{"formula": "monoclinic Rb₃PuP₂O₈", "sg": "No. 12", "xc": "r2SCAN+U", "computed band gap [eV]": 2.2}
{"formula": "half-Heusler ErAuSn", "sg": "F-43m", "xc": "r²SCAN", "mean Bader basin volume (Er) [Å³]": 16.7, "mean Bader basin volume (Au) [Å³]": 28.3, "mean Bader basin volume (Sn) [Å³]": 28.1}
{"formula": "hexagonal CdKP", "sg": "No. 194", "xc": "GGA-PBEsol", "bulk modulus [GPa]": 33}
{"formula": "Ca4Cu", "sg": "C2/m", "xc": "r²SCAN", "volume [Å³/atom]": 35}
{"formula": "monoclinic CaTe₂O₅", "sg": "No. 14", "case": "Hᵢ defect, defect formation energy minimized over growth conditions", "xc": "r2SCAN with HSE06 band edges", "formation energy with Fermi level at valence band top (charge +1) [eV]": -1.71, "formation energy with Fermi level at valence band top (charge 0) [eV]": 1.98, "formation energy with Fermi level at valence band top (charge -1) [eV]": 4.88}
{"formula": "Ca₃Ti₂O₇(100) with a tantalum(100) overlayer", "xc": "r2SCAN+rVV10", "shortest distance across [Å]": 1.99, "interface dipole [eV]": 2.14}
{"formula": "hexagonal PbCuDy", "sg": "No. 186", "xc": "GGA-PBEsol", "lattice constant a [Å]": 4.555, "lattice constant c [Å]": 7.331, "density [g/cm³]": 10.92, "mean distance to the nearest neighbour [Å]": 2.791, "expt.": "a = 4.571, c = 7.345 Å (X-ray diffraction)"}
{"formula": "tin(100)/lithium carbonate (001) (zabuyelite type) interface", "xc": "r2SCAN+rVV10 with HSE06 band edges", "electron barrier [eV]": 3.77}
{"formula": "trigonal Ca₃P₆O₆N₈", "sg": "No. 147", "case": "n-type carriers", "xc": "HSE06 + SOC", "Seebeck coefficient at 600 K (doping 1e+18 per cm³) [μV/K]": -566, "Seebeck coefficient at 600 K (doping 1e+19 per cm³) [μV/K]": -369, "Seebeck coefficient at 600 K (doping 1e+20 per cm³) [μV/K]": -189, "Seebeck coefficient at 600 K (doping 1e+21 per cm³) [μV/K]": -84}
{"formula": "SrAl2S4", "sg": "Fddd", "case": "(011) surface, ending in S over 2 S and S", "xc": "r²SCAN", "mean surface energy [J/m²]": 0.49, "filled surface states above valence top [eV]": 0.85, "mean tensile surface stress averaged over directions [N/m]": 0.7}
{"formula": "hexagonal PbTi₂C", "sg": "No. 194", "xc": "r2SCAN+rVV10", "density [g/cm³]": 8.48, "energy above competing phases [meV/atom]": -38, "cohesive energy [eV/atom]": 5.87, "states at Fermi level [per eV per atom]": 0.50, "expt.": "density 8.55 g/cm³ (theoretical density from lattice parameters)"}
{"formula": "cubic scandium fluoride", "case": "V_F defect", "xc": "r2SCAN with HSE06 band edges", "transition level above valence band (+1/0) [eV]": 6.99, "transition level below conduction band (+1/0) [eV]": 1.81, "transition level above valence band (0/-1) [eV]": 8.22, "transition level below conduction band (0/-1) [eV]": 0.58}
{"formula": "hexagonal GaCu₂La", "sg": "No. 194", "xc": "r²SCAN", "permittivity at 633 nm (ε1)": -6.3, "permittivity at 633 nm (ε2)": 16}
{"formula": "rhombohedral SnGaTe", "sg": "No. 166", "xc": "r2SCAN+rVV10", "nearest neighbours (Ga–Sn) [Å]": 2.61, "nearest neighbours (Ga–Te) [Å]": 2.74}
{"formula": "monoclinic Ir₂CoGe₄", "sg": "No. 12", "xc": "r²SCAN", "colour CIELAB (L*)": 74, "colour CIELAB (a*)": -1, "colour CIELAB (b*)": 2, "colour CIELAB (C*)": 2}
{"formula": "monoclinic BeZnS₂", "sg": "No. 8", "xc": "r²SCAN", "remark": "signs depend on the cell's orientation", "second-harmonic coefficient (d11) [pm/V]": 5.92, "second-harmonic coefficient (d32) [pm/V]": -4.54, "second-harmonic coefficient (d13) [pm/V]": -3.73, "second-harmonic coefficient (d33) [pm/V]": 3.42, "second-harmonic coefficient (d31) [pm/V]": 2.58, "second-harmonic coefficient (d12) [pm/V]": -2.28}